With DFT-PBEsol, we obtain for Ru (space group R-3m) a density of states N(E) averaged over approximately EF ± 0.2 eV of 0.851 states/eV per atom, an average band velocity magnitude at EF of 5.484 10⁵ m/s, a Drude plasma energy ħω_p averaged over directions of 7.608 eV, a ħω_p,ab of 8.511 eV, a free-carrier plasma energy in the c direction of 5.365 eV and a ⟨ρλ⟩ (orientational average) of 5.506 10⁻¹⁶ Ω m². When Ru (P63/mmc) is measured, the product of resistivity and mean free path is 5.06 10⁻¹⁶ Ω m² (film, by Fuchs' model, Fuchs-Sondheimer fit of resistivity against thickness).
Calculations on Ca5Au2Bi (space group I4/mcm) with DFT (r2SCAN) yield a net magnetic moment μ of 0.04 Bohr magnetons per atom.
Calculations on Mg2CdSe3 (space group Cc) with Boltzmann equation in r²SCAN+rVV10 yield a κL anisotropy (max/min) at 300 K from the r²SCAN phonon BTE of 1.16, a lattice thermal conductivity along the least conductive direction at 300 K (BTE, r2SCAN) of 5.01 W/(m·K), a mean fractional phonon linewidth at T = 300 K from r²SCAN Boltzmann transport calculations of 1.02 %, a mean κ_lat at T = 300 K obtained by solving the phonon Boltzmann equation with r2SCAN force constants of 5.33 W/(m·K) and a mean phonon thermal conductivity κph at 300 K and 20 nm grain size calculated using r2SCAN with van der Waals corrections of 1.51 W/(m·K).
Calculations on n-type carriers in Ca4SiN4 (space group P21/c) with r²SCAN with spin–orbit coupling yield a thermoelectric power at 900 K and a carrier density of 1e+18 cm⁻³ of -569 μV K⁻¹, a thermoelectric power at 900 K and a carrier density of 1e+19 cm⁻³ of -372 μV K⁻¹ and a thermoelectric power at 900 K and a carrier density of 1e+20 cm⁻³ of -186 μV K⁻¹.
With DFT-PBEsol, we obtain for Mo4AlGeC2 (space group P-6m2) a min. optical phonon freq. at Γ (imag. as negative) of 76.55 cm-1, a phonon resistivity ρph perpendicular to c at T = 300 K of 24.11 micro-ohm cm, a c-axis electron-phonon resistivity at 300 K of 183.3 micro-ohm cm, a dimensionless electron–phonon coupling λel-ph of 0.795 and a conduction-electron mean free path at 300 K of 3.337 nm.
With DFT (r2SCAN), we obtain for HT-TiPtGe (space group Pnma) a Ge quadrupolar coupling constant CQ (absolute value) of 13.8 MHz and a maximum germanium nuclear quadrupole resonance (NQR) frequency of 2.26 MHz.
With HSE06+D3(BJ), we obtain for a 2D sheet of Hf2VTe6 (space group C2/m) (2-layer slab) a net magnetic moment μ of 0.20 Bohr magnetons per atom.
With DFT (r2SCAN), we obtain for Sr2Au5Zn5 (space group Cmmm) a shear elastic modulus of 31 GPa and a Young's modulus of 83 GPa.
With DFT (r2SCAN), we obtain for LaPt3B (space group Imma) an unscreened free-electron (Drude) plasma energy of 2.80 eV, a minimum principal-axis bare plasma energy ħω_p,min of 2.42 eV, an energy of the lowest plasmon mode of 14.11 eV, a solar absorptance αs (opaque) of 45 %, a T_vis of a 10 nm film of 25 % and a hyperbolic window width of 0.00 eV.
With r²SCAN+U, we obtain for Co2(AsO4)(OH) (space group Pnnm) a compression modulus of 91 GPa.
With DFT (r2SCAN), we obtain for LiCu2SbS4 (space group I-42m) an rms vibrational amplitude of sulfur in the c direction at 298 K of 0.109 Å and a r.m.s. amplitude of thermal vibration of S transverse to the c-axis at T = 298 K of 0.108 Å.
With r²SCAN+rVV10, we obtain for ZrCoGe2 (space group P4/nmm) a compression modulus of 121 GPa.
Calculations on Sr2SnO4 (space group P42/ncm) with hybrid DFT (HSE06) yield a calculated Eg of 4.57 eV. Measurements on Sr2SnO4 (Cmce) find an optical gap of 4.6 eV (roughly, at an unstated temperature, by optical absorption).
Calculations on Ta3IrNi3Si5 (space group R3m) with DFT-PBEsol yield a theoretical density of 9.715 g/cm³, an average nearest-neighbor distance of 2.368 Å, an a-axis length of 3.901 Å, a c lattice constant of 40.92 Å and a ⟨dNN⟩ (Ta site, 10-fold coordination) of 2.713 Å.
With r²SCAN+U, we obtain for SrYPuO6 (space group P-31c) an O-site Vzz of 4.97 ×10²¹ V/m², an O quadrupolar asymmetry parameter ηQ of 0.02, an O quadrupolar coupling constant CQ (absolute value) of 3.08 MHz and a maximum oxygen nuclear quadrupole resonance (NQR) frequency of 0.923 MHz.
Calculations on BaCaAu4Si4 (space group Cmmm) with DFT-PBEsol yield a min. optical phonon freq. at Γ (imag. as negative) of 37.75 cm-1.